DFT results

In the lab, Bi2Te3 (R-3m) shows a longitudinal speed of sound of 2.8 km/s (polycrystal, 300 K, resonant ultrasound), a transverse speed of sound of 1.55 km/s (polycrystal, 300 K, resonant ultrasound), a mean speed of sound of 1.778 km/s (continuous-wave resonance) and a Debye temperature of 165 K (from elastic constants, ultrasound). According to r2SCAN+rVV10, bismuth(III) telluride (space group No. 12) has a bulk modulus divided by modulus of rigidity of 1.83, a longitudinal sound velocity of 2.37 km s⁻¹, a transverse acoustic velocity of 1.33 km s⁻¹, an average sound velocity of 1.48 km s⁻¹, a T<sub>D</sub> of 134 K and a lower limit of lattice thermal conductivity of 0.26 W/m·K.
According to r²SCAN, Ti<sub>3</sub>BeGe<sub>4</sub>Sb<sub>2</sub> (space group No. 129) has a calculated density of 6.76 g cm⁻³, a formation energy ΔE<sub>cp</sub> relative to the most competing phases of 16 meV per atom, an E<sub>coh</sub> of 4.24 eV atom⁻¹ and a density of states at the Fermi level of 0.29 per eV per atom.
According to HSE06, Ti<sub>2</sub>GeO<sub>6</sub> (space group No. 72) has a calculated smallest direct gap of 5.67 eV and a calculated fundamental gap including spin–orbit effects of 5.67 eV.
According to r2SCAN+rVV10, an InAs(100) [F-43m]/PtAs<sub>2</sub>(100) [Pa-3] stack has a minimum distance across the interface d<sub>min</sub> of 2.39 Å and an interfacial dipole energy of 0.20 eV.
According to r²SCAN, CaLaAg<sub>3</sub> (space group No. 63) has an average QTAIM atomic volume of Ca of 16.2 Å3, an average QTAIM atomic volume of La of 24.2 Å3 and an average QTAIM atomic volume of Ag of 29.3 Å3.
According to r²SCAN, TiTaCuAu (space group P4mm) has a L* value of 80, an a* value of -3, a yellowness (b*) of 2 and a CIELAB chroma of 4.
At the HSE06 + SOC level, Ca2CuZn2P3 (space group P63/mmc) shows a σ<sub>a</sub>/τ (undoped, 600 K) of 0.0025 ×10¹⁸ per Ω m s and a σ<sub>a</sub>/τ (undoped, 900 K) of 0.086 ×10¹⁸ per Ω m s.
According to HSE06+BSE, C<sub>6</sub>H<sub>14</sub>N<sub>2</sub> (space group No. 14) has a binding energy E<sub>b</sub> of the lowest-energy direct exciton of 1.276 eV, a lowest optically allowed excitonic transition energy of 4.543 eV and a refractive index at 589 nm including excitonic effects of 1.738.
According to r2SCAN+rVV10, SnMoO<sub>2</sub>S<sub>2</sub> (space group No. 156) has a calculated band gap of 1.20 eV.
According to LDA, Bi<sub>2</sub>Sb<sub>4</sub>SeTe<sub>8</sub> (space group No. 8) ((001) in-plane biaxial strain of +1.2%) has a calculated minimum direct band gap of 0.189 eV.
At the r²SCAN level, LiLaNp<sub>2</sub>O<sub>8</sub> (space group No. 65) shows a formation enthalpy of -3.07 eV atom⁻¹.
At the PBEsol+U+SOC level, hexalithium uranate (space group No. 166) ((0001) in-plane biaxial strain of +2%) shows a calculated band gap of 2.82 eV.